Simulation summary

Within HSE06@PBE, Li2NbAsO6 (R3) is found to have a computed VBM–CBM gap of 4.80 eV.
antifluorite potassium telluride was studied in DFT-PBE, where its atomic volume equals 46.5 Å³ per atom. In the lab, it shows a volume of 45.15 Å³/atom (diffraction).
Within r2SCAN+rVV10, ZnAlSbTe (No. 31) is found to have a magnetization M of 0.00 μB per atom.
Within DFT-PBEsol, HgF₂ (mercury(II) fluoride) (No. 225) is found to have a ν_H of 0.435, a v_L (polycrystal) of 3.597 km s⁻¹ and an elastic-constant Debye temperature T_D of 170.7 K.
ScPt (No. 198) was studied in DFT-r2SCAN, where its atomic volume equals 18.4 Å³ per atom. As measured, ScPt (Pm-3m) has a volume of 17.48 Å³/atom (diffraction).
Within r2SCAN+rVV10, LiHg₂In (No. 123) is found to have a formation enthalpy of -0.20 eV per atom.
AlN (aluminum nitride) (No. 225) was studied in PET-OMAD-S (machine-learned potential), where its shear modulus (VRH average) equals 222.2 GPa, its Hill Young's modulus E_H equals 515.2 GPa, its C11 equals 441.1 GPa, its C12 equals 157.6 GPa, its C44 equals 300.2 GPa and its highest phonon frequency at q = 0 for the cell used in the calculation equals 724.9 cm^-1. In the lab, AlN (P63mc) shows a shear modulus of 137 GPa (ceramic, 298 K). In the lab, AlN (hexagonal, P63mc) shows a Young's modulus of 345 GPa.
Within PET-OMAD-S (machine-learned potential), GaAl₃As₄ (No. 160) (remark: without LO-TO splitting) is found to have a highest-frequency Γ mode without LO–TO splitting of 372 cm^-1.
CaAl₂Te₄ (No. 82) was studied in DFT-r2SCAN, where its ε_∞ (r2SCAN) equals 6.44.
Within an independent-particle absorption spectrum (r2SCAN, shifted to HSE06's gap), K₄CaZnSe₄ (No. 23) is found to have a Δn at 589 nm of 0.080, a refractive index at 589 nm of 2.07 and a computed offset of the absorption edge above E_g of 0.17 eV.
Within DFT-r2SCAN, Hg₂SO₄ (mercurous sulphate) (No. 13) is found to have a magnetization M of 0.00 μB per atom.
FeF₂ (ferrous fluoride) (No. 12) was studied in DFT-HSE06, where its largest atomic magnetic moment equals 3.45 Bohr magnetons, its magnetisation μ_0M equals 0.40 T and its energy gain of the FM state over the most stable alternative spin configuration equals -14 meV per magnetic atom. When FeF2 (amorphous) is measured, the saturation moment per atom is 1.3 μB (film, approximate; saturated at high field, below 21 K, magnetization). When FeF2 (rutile, P42/mnm) is measured, the ordered moment is 3.93 μB (single crystal, for Fe, high-energy nonresonant magnetic x-ray diffraction).